DFT results

Task: estimate the r2SCAN meta-GGA result for Sn2ZnPdCa (I-4m2).
Answer: interband ε2 (0.5 eV) 27, interband ε2 (0.75 eV) 24, interband ε2 (1 eV) 19, interband ε2 (1.25 eV) 12, interband ε2 (1.5 eV) 11 and interband ε2 (2 eV) 13

Task: estimate the r²SCAN shifted to the HSE06 gap result for CuLi3Se2 (Ibam).
Answer: onset of direct absorption at 1 per μm 3.65 eV, calculated onset above band gap 0.53 eV, onset of direct absorption at 10 per μm 4.14 eV, direct absorption at 589 nm 0.00 per μm and efficiency of an ideal solar cell 0.5 μm thick by direct absorption 1.1 %

Q: What does r2SCAN meta-GGA give for Dy2SmNa3S6 (C2/m)?
A: The formation energy is -2.1 eV per atom.

Q: What does r2SCAN meta-GGA give for AlCuSeS (Cc) (temperature: 600, carriers: holes, doping: 19)?
A: The ratio of the best axis's peak power factor with holes at 600 K by AMSET to the worst axis's at that doping is 1.8, the peak figure of merit with holes at 600 K for an assumed lattice is 0.34, the holes' deformation potential is 0.7 eV, the electronic permittivity, as AMSET was given it is 6.5, the static permittivity, as AMSET was given it is 8.4 and the polar phonon's effective energy is 46 meV.

Q: What does HSE03 give for KNa2TlCl4 (P2/m)?
A: The electron effective mass is 0.79 electron masses.

Q: What does PBEsol + SOC give for C49 hafnium disilicide?
A: The plasma energy is 3.7 eV, the root mean square Fermi speed is 0.62 ×10⁶ m/s, the states of both spins at Fermi level is 0.22 per eV per atom, the electron phonon coupling lambda is 0.23, the transport electron phonon coupling is 0.22 and the phonon energy below which half of the transport coupling lies is 26 meV.
When it is measured, the plasma energy is 1.5 eV (Drude parameters from optical data collated by Nava et al.).

Q: What does G0W0+BSE give for KYHfTiO6 (F-43m) (at 2 GPa)?
A: The refractive index at 589 nm with excitons is 2.242.

Q: What does HISS give for NiAs-type titanium monoselenide (P63/mmc) ((11-20)-plane biaxial strain: -1%)?
A: The lowest optical phonon at the zone centre (negative if imaginary) is 179.9 cm⁻¹.

Q: What does BEEF-vdW give for PdHf2P (Cmcm)?
A: The density of states within about 0.2 eV of the Fermi level is 0.624 states/eV per atom.

Task: estimate the r2SCAN meta-GGA result for Pd4Zn3Si (I4/mmm).
Answer: calculated band gap 0.0 eV

Task: estimate the HSE06 hybrid DFT result for MoCd2NaF8 (Cmmm).
Answer: calculated least direct gap 2.98 eV

Q: What does r²SCAN+U give for Sn2MnSr3O9 (P-3m1)?
A: The largest spin moment within a sphere is 2.60 μB.

Q: What does r2SCAN meta-GGA give for Pr3Si2O7Cl3 (P21)?
A: The distance to the next valence band is 0.00 eV.

Task: estimate the vdW-DF-cx result for tetragonal cesium superoxide.
Answer: volume 23 Å³ per atom
As measured, CsO2 (I4/mmm) has a volume of 24.55 Å³/atom (diffraction).

Task: estimate the r²SCAN shifted to the HSE06 gap result for AgAsS2 (P21).
Answer: calculated onset above band gap 0.32 eV, onset of direct absorption at 10 per μm 2.57 eV, direct absorption at 589 nm 1.2 per μm and efficiency of an ideal solar cell 0.5 μm thick by direct absorption 17.3 %

Task: estimate the HSE06 hybrid DFT result for Y vacancy in Ba2YAlSe5 (P-1).
Answer: transition level above valence band (+1/-1) 0.97 eV, transition level below conduction band (+1/-1) 1.56 eV, transition level above valence band (-1/-3) 1.43 eV and transition level below conduction band (-1/-3) 1.10 eV